Computed values

r²SCAN run on PtZnIn [No. 216] finished: mean Bader basin volume (Pt) = 25.1 Å³, mean Bader basin volume (Zn) = 14.9 Å³, mean Bader basin volume (In) = 18.9 Å³
r2SCAN and HSE06 run on AgPdF6 [No. 9] finished: static dielectric constant = 10
r2SCAN+U+rVV10 run on LiNiF6 [R-3], (01-15) surface finished: surface energy = 0.3 J/m2
r²SCAN run on Hf3Ru4Ge [Pmmm] finished: states at the Fermi level = 0.090 per eV per atom
r2SCAN with HSE06 band edges run on NaPrO2 [No. 141], N_O defect (remark: further charges may be stable) finished: emission width at 300 K (electron capture at charge 0) = 0.58 eV
r2SCAN+U shifted to the HSE06 gap run on manganese(II) phosphate [No. 14] finished: onset of direct absorption at 1 per μm = 5.75 eV, calculated onset above band gap = 1.13 eV, onset of direct absorption at 10 per μm = 6.74 eV, direct absorption at 589 nm = 0.00 per μm, efficiency of an ideal solar cell 0.5 μm thick by direct absorption = 0.0 %
HSE06+D3 run on AlGaSSe2 [No. 160] (remark: without LO-TO splitting) finished: highest zone-center phonon frequency = 423 cm-1
r²SCAN run on SnSi2O6 [C2/c], (100) surface, ending in 2 O over Si, from the bulk band edges finished: surface electron affinity = 4.6 eV
r²SCAN run on (11-23) molybdenum(III) oxide surface [No. 167] finished: surface energy = 2.2 J/m2
r²SCAN run on cesium iodate [No. 31], absolute temperature 300 K finished: cubic forces at classical thermal displacements percent of harmonic = 19, four phonon percent of heat carrying phonons scattering = 17, tunnelling percent of conductivity = 15
r²SCAN run on (201) CaPb3Se4 surface [No. 65] finished: surface ionization energy = 4.6 eV
r²SCAN run on La3Zn2Ge2 [No. 71] finished: calculated band gap = 0.0 eV
r²SCAN run on Cs2Pb3F8 [No. 12] finished: mean electron effective mass = 0.74 m_e
r²SCAN run on Pb3(AsO4)2 [P21/c] finished: bulk modulus = 48 GPa
r2SCAN+rVV10 run on Ag2(NH3)4SO4 [No. 114] finished: calculated least direct gap = 3.09 eV
a dielectric-dependent hybrid + SOC run on β-AlGaO3/β-Al1.25Ga0.75O3 on β-Al1.25Ga0.75O3(010) (remark: this method failed a lab check: barrier for holes) finished: hole barrier from the first layer into the second = 0.071 eV
r2SCAN+rVV10 run on Hg2BrF [No. 8] finished: calculated least direct gap with spin-orbit coupling = 2.50 eV
r²SCAN run on HfRhIn5 [No. 123], under an applied pressure of 0.5 GPa finished: calculated band gap = 0.0 eV
r²SCAN run on HfCoIn [No. 63] finished: quadrupole coupling size (Co) = 83.1 MHz, highest NQR line (Co) = 17.7 MHz, field gradient Vzz (In) = -14.9 ×10²¹ V/m², field gradient's asymmetry (In) = 0.71, quadrupole coupling size (In) = 277 MHz, highest NQR line (In) = 44.3 MHz
r²SCAN run on strontium aluminum fluoride [No. 87] finished: volume = 13 Å³/atom; vs expt.: SrAlF5 (P21/c): volume = 12.76 Å³/atom (295 K, diffraction)
r²SCAN run on Ta2NiZn3 [No. 194] finished: permittivity at 633 nm (ε1) = -1.8, permittivity at 633 nm (ε2) = 19
LDA run on Ni2AuSn4 [No. 166], ε_biax = +3.6% in the (11-20) plane finished: density of states within about 0.2 eV of the Fermi level = 0.417 states/eV per atom
r2SCAN + SOC run on BaBi4O6Br2 [No. 139], p-type conduction (remark: The undoped crystal's own electrons and holes change the coefficient by 10 μV/K or more up to 10²¹ per cm³ at 300 K, up to 10²¹ at 600 K and up to 10²¹ at 900 K, and the second set's often at heavier doping and lower temperature too. Those values, of which some even have their sign reversed, hang on the overlap, and on giving electrons and holes the same relaxation time. r2SCAN can close a real gap) finished: highest power factor over relaxation time (300 K) = 0.12 ×10¹⁰ W/(m K² s), highest power factor over relaxation time (600 K) = 0.37 ×10¹⁰ W/(m K² s), highest power factor over relaxation time (900 K) = 0.38 ×10¹⁰ W/(m K² s)
r2SCAN+rVV10 run on C13H11CoNO6 [No. 2] finished: site moments (Co) = 2.53 μB
r²SCAN run on (01-1) Pd4Pt16As5Se11 surface [No. 1] finished: surface energy = 1.0 J/m2
r²SCAN run on ThCr2Si2-type SrCo2P2 [I4/mmm] finished: quadrupole coupling size (Co) = 15.2 MHz, highest NQR line (Co) = 3.26 MHz, field gradient Vzz (P) = 0.66 ×10²¹ V/m², field gradient's asymmetry (P) = 0.00
r2SCAN+rVV10 with HSE06 band edges run on Pm-3m YPt3(100) on Cmc21 SrBi2Ta2O9(100) (remark: this method failed a lab check: a barrier's change between two metals on one substrate) finished: electron barrier = 0.83 eV, hole barrier = 2.91 eV
TPSS run on CSi7 [No. 115], +3% uniaxial strain parallel to [110] finished: density of states within about 0.2 eV of the Fermi level = 0.037 states/eV per atom
r²SCAN run on Y6Ga2S3 [No. 12] finished: mean Bader basin volume (Y) = 19.2 Å³, mean Bader basin volume (Ga) = 36.1 Å³, mean Bader basin volume (S) = 27.6 Å³
r²SCAN run on (10-10) Er5NiPb3 surface [No. 193], top layer Pb, then Er finished: tensile surface stress averaged over directions = 1.4 N/m
r2SCAN+U run on Ni3Sb4O6F6 [No. 217] finished: volume = 14 Å³/atom; vs expt.: volume = 13.87 Å³/atom (293 K, diffraction)
r2SCAN+rVV10 shifted to the HSE06 gap run on SrCa2MgBr8 [No. 10] finished: refractive index at 589 nm (at 19° from a) = 1.81, refractive index at 589 nm (at 19° from c) = 1.81, refractive index at 589 nm (along b) = 1.83